How well do first-principles methods describe D022 TiAl3?

Bulk modulus. Calculations give 114.6 GPa with DFT-HSE06, 84.67 GPa with CHGNet 0.3.0 (machine-learned potential), 115.7 GPa with DFT-r2SCAN, 98.09 GPa with PET-MAD-S 1.6 (machine-learned potential), 111.6 GPa with DFT-PBEsol, 106 GPa with DFT-PBE, 115.9 GPa with DFT (LDA), 117 GPa with r²SCAN+rVV10, 100.3 GPa with PET-OMat-S (machine-learned potential), 108 GPa with the RPA on the bulk modulus (on r²SCAN's orbitals), 100.3 GPa with PET-OMAD-S (machine-learned potential) and 126.5 GPa with MACE-MPA-0 (machine-learned potential). In the lab it is 97 GPa (ultrasonic pulse echo).

Entropy at 300 K. Calculations give 91.24 J/(K mol TiAl3) with PET-OMAD-S (machine-learned potential), 89.52 J/(K mol TiAl3) with DFT-PBEsol and 87 J/(K mol TiAl3) with DFT-r2SCAN. Experiment gives 94.56 J/(mol K) (standard entropy, 298 K), 94.6 J/(mol K) (standard entropy, γ, 298 K) and 92.4 J/(mol K) (standard entropy, powder, 298.15 K, adiabatic calorimetry).

C11. Calculations give 199.5 GPa with MACE-MPA-0 (machine-learned potential), 211.2 GPa with DFT-HSE06, 98.36 GPa with CHGNet 0.3.0 (machine-learned potential), 193.2 GPa with DFT-PBE, 186.5 GPa with PET-OMAD-S (machine-learned potential), 179.1 GPa with PET-MAD-S 1.6 (machine-learned potential), 181.2 GPa with PET-OMat-S (machine-learned potential), 201.7 GPa with DFT-PBEsol, 209.4 GPa with DFT-r2SCAN and 213.6 GPa with DFT (LDA). Measurements give 217.7 GPa (tetragonal, single crystal).

C66. Calculations give 141 GPa with DFT-r2SCAN. Measurements give 116.5 GPa (tetragonal, single crystal).

Lattice thermal conductivity at 300 K. Calculations give 40 W/(m K) with DFT-r2SCAN. In the lab it is 33.5 W/(m K) (thermal conductivity).

Poisson's ratio. Calculations give 0.222 with MACE-MPA-0 (machine-learned potential), 0.176 with DFT-PBEsol, 0.172 with DFT-r2SCAN, 0.157 with PET-MAD-S 1.6 (machine-learned potential), 0.173 with DFT-HSE06, 0.177 with DFT-PBE, 0.171 with DFT (LDA), 0.181 with PET-OMat-S (machine-learned potential), 0.177 with PET-OMAD-S (machine-learned potential) and 0.375 with CHGNet 0.3.0 (machine-learned potential). Experiment gives 0.196 (ultrasonic pulse echo), 0.16 (single crystal) and 0.18.

C44. Calculations give 104.5 GPa with DFT-r2SCAN, 29.73 GPa with CHGNet 0.3.0 (machine-learned potential), 91.74 GPa with DFT-PBE, 96.42 GPa with MACE-MPA-0 (machine-learned potential), 86.16 GPa with PET-OMat-S (machine-learned potential), 100.2 GPa with PET-MAD-S 1.6 (machine-learned potential), 101 GPa with DFT-HSE06, 98.05 GPa with DFT-PBEsol, 102.4 GPa with DFT (LDA) and 89.55 GPa with PET-OMAD-S (machine-learned potential). In the lab it is 92 GPa (tetragonal, single crystal).

C12. Calculations give 91.64 GPa with DFT (LDA), 89.37 GPa with DFT-PBEsol, 79.38 GPa with PET-OMAD-S (machine-learned potential), 92.35 GPa with DFT-r2SCAN, 77.74 GPa with PET-MAD-S 1.6 (machine-learned potential), 75.51 GPa with CHGNet 0.3.0 (machine-learned potential), 79.48 GPa with PET-OMat-S (machine-learned potential), 84.44 GPa with DFT-PBE, 118.3 GPa with MACE-MPA-0 (machine-learned potential) and 93.47 GPa with DFT-HSE06. Experiment gives 57.7 GPa (tetragonal, single crystal).

Shear modulus. Calculations give 81.09 GPa with PET-OMat-S (machine-learned potential), 97.69 GPa with DFT (LDA), 82.61 GPa with PET-OMAD-S (machine-learned potential), 87.17 GPa with DFT-PBE, 99 GPa with r²SCAN+rVV10, 95.78 GPa with DFT-HSE06, 23.06 GPa with CHGNet 0.3.0 (machine-learned potential), 92.12 GPa with DFT-PBEsol, 86.32 GPa with MACE-MPA-0 (machine-learned potential), 87.22 GPa with PET-MAD-S 1.6 (machine-learned potential) and 97 GPa with DFT-r2SCAN. Measurements give 93 GPa (tI8, polycrystal, average of single-crystal constants).

Debye temperature. Calculations give 695.6 K with DFT (LDA), 661.5 K with MACE-MPA-0 (machine-learned potential), 680 K with DFT-PBEsol, 644.2 K with PET-OMAD-S (machine-learned potential), 660.9 K with PET-MAD-S 1.6 (machine-learned potential), 640.2 K with PET-OMat-S (machine-learned potential), 693.8 K with DFT-HSE06, 697.7 K with DFT-r2SCAN, 350 K with CHGNet 0.3.0 (machine-learned potential) and 663.8 K with DFT-PBE. Experiment gives 681 K (single crystal, 295 K, from elastic constants, ultrasonic velocities).